Simulation summary

According to PET-MAD-S 1.6+D3(BJ) (machine-learned potential), PS (space group C2/c) (remark: doubtful: it relaxed to a cell whose proportions differ from the given one's by over 8%) has a lowest zone-centre optic mode frequency (negative when imaginary) of 25.20 1/cm.

At the DFT (r2SCAN) level, AmFr2O2F4 (space group #12) shows a net magnetic moment μ of 0.33 Bohr magnetons per atom.

At the DFT (r2SCAN) level, K2ZnH4 (space group Pnma) shows a m_h* along a of 1.4 m_e, a m_h* along b of 2.6 m_e and a c-axis hole effective mass of 4.5 m_e.

At the DFT (r2SCAN) level, CeCoGeH (space group P4/nmm) shows a computed E_g of 0.00 eV.

At the r²SCAN0 level, ThSrCl6 (space group #148) shows a volume of 32.6 Å³/atom.

According to r²SCAN+U, NpCrBa2O6 (space group #225) has a μ_Cr of 2.45 μB and a μ_Np of -1.76 μB.

At the HSE06+D3 level, Be2SiO4 (space group #148) shows a formation energy per atom of -2.92 eV atom⁻¹. In experiments on it, the formation enthalpy is -2117 kJ/mol (298 K, NIST-JANAF thermochemical tables).

According to r²SCAN+rVV10, tin diselenide (0001) (P-3m1)/indium monosulfide (010) (Pnnm) has a work of separation per unit area of 0.233 J/m2, a minimum distance across the interface d_min of 3.42 angstrom and an interface dipole Δ of -0.0315 eV.

At the DFT (r2SCAN) level, GaFe2Sc (space group #51) shows a μ_0M of 0.80 T and a spin polarization of the density of states at the Fermi level of -18 %.

According to hybrid DFT (HSE06), AlMgY3S7 (space group #173) has a computed smallest direct band-gap energy E_g,dir of 3.84 eV and a bandgap calculated with spin–orbit coupling (SOC) of 3.48 eV.

According to r²SCAN+U, NaCa2VF8 (space group Cmmm) has an energy above the convex hull of 51 meV per atom and a mass density of 2.93 g/cm^3.

According to DFT (r2SCAN), AlPdSrSi2 (space group #119) has a L* (CIELAB colour) of 72, a redness (a*) of 0.00, a yellowness (b*) of -6 and a C* (CIELAB color) of 6.

According to DFT (r2SCAN), AmCuF6 (space group #225) has a net magnetic moment μ of 0.50 Bohr magnetons per atom.

According to r²SCAN+SOC, Ru2B3 (space group #194) (remark: The undoped crystal's own electrons and holes change the coefficient by 10 μV/K or more up to 10²¹ per cm³ at 300 K, up to 10²¹ at 600 K and up to 10²¹ at 900 K, and the second set's often at heavier doping and lower temperature too. Those values hang on the overlap, and on giving electrons and holes the same relaxation time. r2SCAN can close a real gap) has a thermopower of the undoped material at 300 K assuming DOS-proportional scattering of 1 uV/K.

According to DFT (r2SCAN), In3Pd4Hf2 (space group #164) has an average Bader volume of Hf of 14.2 Å^3, an average Bader volume of Pd of 19.9 Å^3 and an average Bader volume of In of 18.5 Å^3.

At the N12-SX level, TiBaF6 (space group #67) shows a computed minimum direct band gap of 6.070 eV.

At the DFT (r2SCAN) level, Al5Y4Ba (space group #123) shows a volume of 25.4 Å³/atom.

According to r²SCAN+rVV10, BiTb3Rb4S8 (space group #166) (remark: 4f levels left out) has an energy above the convex hull of 1 meV per atom, a mass density of 4.85 g/cm^3 and a ΔH_f (incl. SOC) of -1.847 eV atom⁻¹.

According to r²SCAN+rVV10, silver subfluoride (10-10) (P-3m1)/calcium zirconate (010) (Pnma) (remark: this method failed a lab check: work of separation) has a work of separation per unit area of 1.71 J/m2.

According to DFT (r2SCAN), MgLi6F8 (space group #225) has a modulus of rigidity of 43 GPa and a modulus of elasticity of 105 GPa.

At the DFT (r2SCAN) level, hafnium oxide with a crystalline Mo3ScN4 metal gate, with 4.5 interfacial O atoms per nm² (remark: a learned potential made the glass; this method failed its lab check) shows an effective gate work function φ_m,eff of 5.195 eV.

According to DFT (r2SCAN), ZrPd2Mg (space group Fm-3m) has a density of states N(E) averaged over approximately E_F ± 0.2 eV of 0.591 states/eV per atom.

At the r²SCAN+rVV10 level, the silver (001)/MnP-structured platinum silicide (011) interface shows an interface separation energy of 2.12 J/m2, a W_ad (capped at 2γ_metal) of 2.12 J/m2, a Young's contact angle of 50 ° and an equilibrium interfacial distance d_0 of 1.77 angstrom.

According to r²SCAN+rVV10 with HSE06 band edges, neodymium monoselenide (100) (Fm-3m) on lead titanate (210) (P4mm) (remark: this method failed a lab check: a barrier's change between two metals on one substrate; 4f levels left out) has a Schottky barrier height for electrons of 0.0851 eV and a Schottky barrier height for holes of 2.77 eV.

At the DFT (r2SCAN) level, TaRhAu2 (space group Pmma) shows an interband ε_2 at 3 eV of 19 and an interband ε_2 at 5 eV of 12.

At the HSEsol level, the (101) surface of Bi2CoTi4 (space group #140) (4.4 Å thick film) (remark: doubtful) shows a CBM depth below vacuum of 4.10 eV.

According to r²SCAN with HSE06 band edges, a H interstitial defect (H_i) in CuNdS2 (space group #14) (remark: 4f levels left out) has a (+1/-1) charge transition level above the VBM of 1.16 eV and a (+1/-1) charge transition level below the CBM of 0.91 eV.

At the r²SCAN+rVV10 level, GaSiAsSe (space group #156) (600 K) shows a median mean free path of heat-carrying phonons of 65 nm, a median velocity of the phonons responsible for heat conduction of 2.5 km/s and a τ_median of heat-conducting phonons of 22 ps.

According to HSE06+SOC, IrSbAs (space group #14) has an undoped conductivity σ divided by scattering time τ at 600 K of 7.5e-05 ×10¹⁸ per Ω m s and an undoped conductivity σ divided by scattering time τ at 900 K of 0.0089 ×10¹⁸ per Ω m s.

At the PBEsol+DMFT at 600 K with a fixed double counting level, Mg2Ir12Si7 (space group P-6) shows a magnetic-ion PDOS normalized to the total DOS at the poorer DMFT gap edge (0 when the gap is absent or determined by a wide band) of 0.00 %.

According to DFT (r2SCAN), SiGe5O12 (space group #1) has a mean Ge–neighbor distance (4 nearest neighbors) of 1.743 angstrom.

According to r²SCAN+U, PuAcBa2O6 (space group #14) has a Pu spin moment magnitude (with SOC) of 2.62 μB.